Simulation summary

HfSn2S6 (C2/m) by rev-vdW-DF2 => volume 23 Å^3/atom
Ni2Si (Pnma) by r2SCAN meta-GGA => volume 11 Å^3/atom; vs experiment: volume 10.92 Å³/atom (diffraction)
GaSb<sub>3</sub>Zr<sub>2</sub> (P-4m2) by optB88-vdW => volume 23 Å^3/atom
YGaN2 (P3m1), at 3 GPa by PET-OMat-S (machine-learned potential) => volume 15 Å^3/atom
Ga<sub>3</sub>HfRh<sub>6</sub>Zr<sub>2</sub> (Immm) by optPBE-vdW => volume 16 Å^3/atom
Sc5Ag4In (P4/mmm), +0.75% biaxial strain in the (001) plane by r2SCAN meta-GGA => volume 21 Å^3/atom
LiS<sub>2</sub>Ti (P6<sub>3</sub>/mmc) by r2SCAN meta-GGA => volume 16 Å^3/atom; vs experiment: LiS2Ti (P-3m1): volume 16.03 Å³/atom (diffraction)
CsRb5Te3 (Pnma) by DFT (PBEsol) => volume 47 Å^3/atom
O (Cmcm), initial space group Cmcm by optB88-vdW => volume 11 Å^3/atom
Ni<sub>2</sub>RhZn (Cmmm) by r2SCAN meta-GGA => volume 12 Å^3/atom
Co<sub>7</sub>Ir<sub>5</sub> (P3m1) by SevenNet-0 (machine-learned potential) (remark: not the ground state) => volume 13 Å^3/atom
YAu4Ga2Al (R-3m) by r2SCAN meta-GGA => volume 19 Å^3/atom
CGa<sub>2</sub>S (P-4m2) by PET-OMat-S (machine-learned potential) => volume 16 Å^3/atom
Cs<sub>2</sub>CuKP<sub>2</sub>Rb<sub>2</sub> (R-3m) by DFT (PBEsol) => volume 33 Å^3/atom
Cs<sub>2</sub>Pt<sub>4</sub>S<sub>5</sub>Se (Cm) by r2SCAN meta-GGA => volume 26 Å^3/atom
AgPbBiF6 (P-31c) by r2SCAN meta-GGA => volume 19 Å^3/atom